Calculations on C₆H₉N₅Pd (space group P-1, #2) (P = 8 GPa) with TASK (remark: doubtful) yield a hole effective mass (harmonic mean over directions) of 1.985 mₑ.
Calculations on an oxygen-for-fluorine substitution (O_F) in ZnBaF₄ (space group Cmc2₁, #36) (Wyckoff site 4a, x = 0, y = 0.47, z = 0.36) with r2SCAN with HSE06 band edges yield a zero-phonon line energy E_ZPL for capture of an electron by the defect with charge 0 of 4.37 eV, a structural relaxation energy after a defect of charge 0 captures an electron of 1.71 eV, an avg. phonon energy (e⁻ capture at q = 0) of 37 meV, a Huang–Rhys factor (lower bound) for electron capture in the 0 charge state of 46.4, a classical CC-diagram barrier to nonradiative electron trapping by a defect of charge 0 of 1.04 eV and a peak photon energy emitted if electron capture by the 0 charge state is radiative of 2.66 eV.
Calculations on RuLiF₆ (space group R-3, #148) (at a temperature of 300 K) with DFT (r2SCAN) yield a median mean free path Λ of thermal energy carriers of 7.7 nm, a median group velocity of heat-carrying phonons of 2.0 km s⁻¹ and a median relaxation time of heat-carrying phonons of 3.9 ps.
Calculations on Al₂AgLiTe₄ (space group I-4, #82) with DFT (LDA) yield a ΔHf of -0.5 eV/atom.
With DFT (r2SCAN), we obtain for In₂Ir₂Ni₄C (space group P4/mmm, #123) an incompressibility of 207 GPa.
Calculations on the red lead (100) [Pbam]/gallium arsenide (110) [F-43m] heterointerface with r2SCAN+rVV10 with HSE06 band edges yield a valence band lineup (Pb₃O₄ measured from GaAs) of -0.65 eV and a conduction band lineup (Pb₃O₄ measured from GaAs) of -0.21 eV.
Calculations on a neutral nitrogen-site vacancy (V_N) in Al₃InN₄ (space group Cm, #8) (2a site (0.42, 0, 0.73), N-rich conditions) with DFT (r2SCAN) yield a formation energy before geometry optimization of 3.77 eV.
Calculations on Ga₃CoNa₃O₈ (space group R-3m, #166) with r2SCAN+U yield a saturation magnetisation μ_0M_s of 0.073 T.
Calculations on MnK₂PO₃F₄ (space group P2₁/c, #14) with r2SCAN+U yield a mean-field critical temperature of 62 K, a Curie–Weiss θ of -63 K, a spin-wave bandwidth of 8.0 meV, a max. magnon speed of 4.6 km s⁻¹ and a slowest magnon speed of 0.11 km s⁻¹.
With HSE06+SOC, we obtain for conduction electrons in SnGe₂F₈ (space group C2/m, #12) a 300 K Seebeck coefficient when doped to 1e+18 carriers per cubic centimeter of -640 μV/K, a 300 K Seebeck coefficient when doped to 1e+19 carriers per cubic centimeter of -442 μV/K, a 300 K Seebeck coefficient when doped to 1e+20 carriers per cubic centimeter of -244 μV/K and a 300 K Seebeck coefficient when doped to 1e+21 carriers per cubic centimeter of -66 μV/K.
With vdW-DF3-opt2, we obtain for the (100) surface of BaSr2Pd2 (space group Cmc21) (6.7 Å film) a work function φ of 2.8 eV.
Calculations on GaPd (space group Pm-3m, #221) with DFT (LDA) yield a mean density of states in a window of roughly ±0.4 eV centred on EF of 0.346 states/eV per atom.
Calculations on spinel Cr₂CuSe₄ with DFT (r2SCAN) yield a volume per atom of 20 A^3/atom. In experiments on Cr2CuSe4 (Fd-3m), the volume is 19.72 Å³/atom (293 K, diffraction).
Calculations on B3 BeTe with DFT (PBEsol) yield a ΔHf of -0.4 eV/atom.
Calculations on a sulfur-site vacancy (V_S) in ZnS (space group P3m1, #156) (Wyckoff site 1a, x = 0, y = 0, z = 0.34) with r2SCAN with HSE06 band edges (remark: further charges may be stable) yield a ZPL position for hole capture by a center of charge +1 of 2.06 eV, a structural relaxation energy after a defect of charge +1 captures a hole of 1.11 eV, an average vibrational quantum for hole capture by a center of charge +1 of 18 meV, a lower bound on the Huang–Rhys factor S for hole capture in charge state +1 of 60.2, a classical barrier for nonradiative hole capture in charge state +1 of 0.20 eV and an Eem (radiative h⁺ capture, initial charge +1) of 0.95 eV.
Calculations on SmY3V4O16 (space group C222) with DFT (r2SCAN) yield a volume per atom of 13 A^3/atom.
Calculations on hole-type charge carriers in Ge₃SeS₂ (space group P2₁/m, #11) with r2SCAN+SOC (remark: The undoped crystal's own electrons and holes change the coefficient by 10 μV/K or more up to 10¹⁸ per cm³ at 600 K and up to 10¹⁹ at 900 K, and the second set's often at heavier doping and lower temperature too. Those values, of which some even have their sign reversed, hang on the gap, and on giving electrons and holes the same relaxation time. r2SCAN usually makes a gap too narrow. HSE06 gives these bands a gap of 0.88 eV) yield a 300 K Seebeck coefficient when doped to 1e+18 carriers per cubic centimeter of 486 μV/K, a 300 K Seebeck coefficient when doped to 1e+19 carriers per cubic centimeter of 290 μV/K, a 300 K Seebeck coefficient when doped to 1e+20 carriers per cubic centimeter of 114 μV/K and a 300 K Seebeck coefficient when doped to 1e+21 carriers per cubic centimeter of 34 μV/K.
Calculations on Bi₂Se₃ (space group P6₃mc, #186) with rev-vdW-DF2 yield a computed minimum direct band gap of 0.28 eV. In experiments on Bi2Se3 (quintuple-layer structure, R-3m), the band gap is 0.3 eV (ARPES).
Calculations on InSeO₄F (space group C2/m, #12) with DFT (r2SCAN) (remark: has imaginary modes) yield a phonon ω_min (imaginary modes negative) of -88 cm^-1, an upper limit of the phonon spectrum of 988 cm^-1 and a highest LO phonon frequency at Γ of 986 cm^-1.
With DFT (r2SCAN), we obtain for SrLa4N5 (space group Immm) a ΔHf of -1.3 eV/atom.
With r2SCAN+U, we obtain for FeSeO₄·H₂O (space group C2/c, #15) a Fe-site Vzz of 17.5 ×10²¹ V/m², a ηQ(Fe) of 0.27, a H-site Vzz of 3.27 ×10²¹ V/m², a ηQ(H) of 0.09, a modulus of the hydrogen nuclear quadrupole coupling e²Qq/h of 0.226 MHz and a highest H NQR frequency of 0.175 MHz.
Calculations on Hf₂Mg₂SbAs (space group Cmcm, #63) with BLYP (remark: doubtful: it includes the strain energy of another functional's geometry) yield a mixing energy relative to MgHfSb and MgHfAs in the I4/mmm structure of 18.52 meV/atom.
With DFT (r2SCAN), we obtain for CaP₄O₁₁ (space group P2₁/c, #14) an electron effective mass m* parallel to the reciprocal axis a* of 0.56 mₑ, an electron m* (∥ b) of 0.59 mₑ and an electron effective mass along [001] of 0.64 mₑ.
Calculations on ZnAgLaGe₂ (space group I-4m2, #119) with DFT (r2SCAN) yield a σ_abs/V for a small spherical nanoparticle in water at λ = 400–700 nm of 12 μm²/μm³ and a σ_abs/V for a small spherical nanoparticle in water at λ = 700–1350 nm of 6.2 μm²/μm³.
With r2SCAN-L, we obtain for Ta₂Se (space group P4/nmm, #129) a mean density of states in a window of roughly ±0.2 eV centred on EF of 0.633 states/eV per atom.
Calculations on BaAgTe2S4 (space group I-42m) with r2SCAN+rVV10 yield a closest Ag–S contact distance of 2.56 angstrom, a closest Te–S contact distance of 2.64 angstrom and a closest Ba–S contact distance of 3.23 angstrom.
Calculations on NaPmPt4 (space group F-43m) with DFT (r2SCAN) (remark: metallic, and in good metals electrons carry most of the heat) yield a Pugh's ductility index (B/G) of 2.27, a compressional wave velocity of 4.19 km s⁻¹, a transverse elastic wave velocity vt of 2.21 km s⁻¹, a vm of 2.47 km s⁻¹, a θ_Debye of 278 K and a glass limit of κ_lat of 0.69 W/m-K.
With DFT (r2SCAN), we obtain for MgHf2Ir3 (space group P4/mmm) a ρλ along the worst axis of 30.6 ×10⁻¹⁶ Ω m².
Calculations on Y₄SiO₈ (space group C2/m, #12) (P = 1.5 GPa) with DFT (r2SCAN) yield a volume per atom of 14 A^3/atom.
Calculations on DyTb₂Rb₃Te₆ (space group C2/m, #12) with r2SCAN+rVV10 yield a mean Bader charge on rubidium atoms of 0.78 e, a mean Bader charge on terbium atoms of 1.80 e, a mean Bader charge on dysprosium atoms of 1.80 e and a mean Bader charge on tellurium atoms of -1.29 e.
With DFT (r2SCAN), we obtain for Zr2RuHg (space group P4/mmm) a ΔHf of -0.4 eV/atom.
With r2SCAN+U, we obtain for A-site-ordered perovskite Fe₄Cu₃LaO₁₂ a largest sphere-integrated spin magnetic moment of 3.92 μB and a relative energy of the lowest-lying non-altermagnetic spin structure (lowest altermagnet taken as zero) of -52 meV per magnetic atom. When it is measured, the ordered moment is 4 μB (for Fe, 50 K, neutron powder diffraction).